DFT results

Crystal & Space group & Case & Method & Remark & Result & experimental value \\
\hline
CsKCo2Br6 & C2/c & - & r²SCAN+U+rVV10 & - & magnetic ordering temperature in the mean-field approximation 45 K; T$_{CW}$ -48 K; magnon bandwidth 7.8 meV; maximum spin-wave velocity 3.7 km/s; velocity of the slowest spin waves 0.07 km/s & - \\
CaLaFeSbO$_6$(100) & P1, triclinic & outermost layer 2 O, subsurface O and, on the other side, outermost layer O, subsurface O, O and CaLaFeSb & r²SCAN+U & - & average surface energy 1.37 J/m²; onset of empty surface states below the bulk CB edge 1.06 eV; tensile surface stress averaged over both faces and all in-plane directions 1.7 N/m & - \\
Li$_3$GaP$_2$ & Ibam, orthorhombic & - & r²SCAN shifted to the HSE06 gap & - & refractive index along the a axis at 589 nm 3.03; refractive index n$_b$ at 589 nm 3.04; index of refraction along c at a wavelength of 589 nm 3.43 & - \\
ZnO & - & C on the O site (CO) & r²SCAN with HSE06 band edges & - & luminescence band width at room temperature for capture of a hole by the defect with charge 0 0.42 eV & - \\
CaY$_2$Zn$_2$ & P4/mbm, tetragonal & - & r2SCAN & - & net magnetization 0.00 μB per atom & - \\
c-Zr3N4 & I-43d & - & HSE06 & - & calculated minimum vertical gap between the valence and conduction bands 1.56 eV & band gap 1.6 eV (cubic Th3P4 type, direct; spectroscopy combined with theory, soft X-ray spectroscopy) \\
VNi$_3$(101) on top of cubic CdSe(110) & - & - & r²SCAN+rVV10 & this method failed a lab check: work of separation & work of separation per unit area 2.55 J/m² & - \\
Y$_2$Au$_3$Zn$_4$Al & P$\bar{4}$m2, tetragonal & - & r2SCAN & metallic, and in good metals electrons carry most of the heat & K/G 4.55; longitudinal speed of sound 3.75 km/s; v$_t$ 1.55 km/s; average acoustic velocity 1.75 km/s; θ$_{Debye}$ 196 K; minimum lattice thermal conductivity 0.54 W/m-K & - \\
IrAsS$_4$ & C2/m, monoclinic & - & HSE06 + spin-orbit coupling & - & intrinsic thermopower at 600 K with a scattering rate proportional to the density of states -760 μV/K; intrinsic thermopower at 900 K with a scattering rate proportional to the density of states -503 μV/K & - \\
Pnma IrGe(011) on Fm-3m LiI(111), fit 2 & - & - & r²SCAN+rVV10 & this method failed a lab check: work of separation & work of separation per unit area 0.606 J/m² & - \\
LaTaO4 & P21/c & - & r²SCAN shifted to the HSE06 gap & - & n(0) 2.09; ε$_{inf}$ 4.38; index of refraction at 589 nm 2.14; zero-frequency electronic birefringence Δn(0) 0.120; birefringence Δn at 589 nm 0.124; ν$_d$ 31 & LaTaO4 (monoclinic P21/c): electronic permittivity 4.63 (ceramic, 300 K, infrared reflectivity fit) \\
RbCu2ICl2 & P21/m & - & r²SCAN+rVV10 & - & valence-band separation E$_{v1}$ − E$_{v2}$ 0.04 eV & - \\
CoIn$_2$O$_4$ & Fd$\bar{3}$m, cubic & - & r²SCAN+U & - & K/G 2.59; longitudinal speed of sound 6.04 km/s; v$_t$ 3.05 km/s; average acoustic velocity 3.42 km/s; θ$_{Debye}$ 435 K; minimum lattice thermal conductivity 1.2 W/m-K & - \\
Er$_2$Rh$_3$Si & R$\bar{3}$m, rhombohedral & - & r2SCAN & without LO-TO splitting & maximum zone-center phonon frequency (no LO-TO splitting) 353 cm-1 & - \\
Pd$_9$Be$_7$Al$_2$ & Cmmm, orthorhombic & - & r2SCAN & - & compression modulus 179 GPa & - \\
hexagonal Laves phase LuRe$_2$ & - & - & r2SCAN & - & elastic constant C$_{11}$ 340 GPa; elastic constant C$_{12}$ 182 GPa; elastic constant C$_{13}$ 162 GPa; elastic constant C$_{33}$ 358 GPa; elastic constant C$_{44}$ 55.6 GPa & - \\